DFT results

GGA-PBEsol predicts that calcite LuBO3 (space group R-3c) has a lowest zone-centre optic mode frequency (negative when imaginary) of 97.52 cm⁻¹, a mean linear expansion coefficient α at 300 K of 2.197 10⁻⁶/K, a thermodynamic Grüneisen parameter γth at 300 K of 0.404, a Cp at 300 K of 82.50 J/(mol K) and a S_298.15 of 90.25 J/(mol K). As measured, it has a linear thermal expansion coefficient of 13 10⁻⁶/K (calcite, along c).
PBEsol with spin-orbit coupling, with the coupling to phonons gives lead (space group Fm-3m) (mu star: 0.09) a Sommerfeld coefficient γ with spin-orbit coupling of 3.22 mJ/(mol K²). Measurements on it find a Sommerfeld coefficient of 2.98 mJ/(mol K²).
PBEsol, harmonic predicts that the rubidium potassium bromide RbKBr2 (space group Fm-3m) has an upper bound over lower bound of the lowest phononic bandgap from DFT-PBEsol (taken as 1 without a gap) of 1, a harmonic ZPVE at the GGA-PBEsol level of 13.9 meV/atom and a vibrational entropy at 298 K (PBEsol) of 207.6 J/(mol K).
PET-OMAD, anharmonic (SCPH), at 300 K (on a structure that the potential relaxed and DFT didn't) gives the Cs-Na-Bi compound Cs2NaBi (space group F-43m) (temperature: 300) a volume at 300 K from SCPH with a machine-learned potential of 42.44 Å³/atom and a vibrational entropy at 300 K from SCPH with a machine-learning potential of 229.6 J/(mol K).
GGA-PBEsol gives AlB2 (space group P6/mmm) a mean linear expansion coefficient α at 300 K of 9.193 10⁻⁶/K, a thermodynamic Grüneisen parameter γth at 300 K of 1.625, a Cp at 300 K of 48.66 J/(mol K) and a S_298.15 of 35.73 J/(mol K). Measurements on it find a heat capacity of 43.64 J/(mol K) (AlB2 type) and a standard entropy of 34.73 J/(mol K) (298.15 K).
GGA-PBEsol gives the Li-Pt-Al compound Li2PtAl (space group F-43m) a lowest zone-centre optic mode frequency (negative when imaginary) of 210.5 cm⁻¹, a mean linear expansion coefficient α at 300 K of 14.24 10⁻⁶/K, a thermodynamic Grüneisen parameter γth at 300 K of 1.489, a Cp at 300 K of 86.92 J/(mol K) and a S_298.15 of 99.68 J/(mol K).
PBEsol, quasi-harmonic to first order, at constant pressure, with the electrons' part, if any gives the calcium praseodymium copper phosphide CaPr2Cu4P4 (space group P-3m1) a Cp at 300 K (PBEsol) of 258 J/(mol K).
PBEsol, harmonic gives the calcium copper cobalt oxide CaCu3Co4O12 (space group Im-3) (element: Cu) an upper bound over lower bound of the lowest phononic bandgap from DFT-PBEsol (taken as 1 without a gap) of 1.36, a harmonic ZPVE at the GGA-PBEsol level of 70.2 meV/atom, a vibrational entropy at 298 K (PBEsol) of 342 J/(mol K), an average Cu vibrational frequency (PBEsol) of 261 cm⁻¹, a PBEsol ⟨F⟩ of Cu of 331 N/m and a single-axis r.m.s. vibration amplitude of copper at 0 K calculated with the PBEsol functional of 0.0358 Å.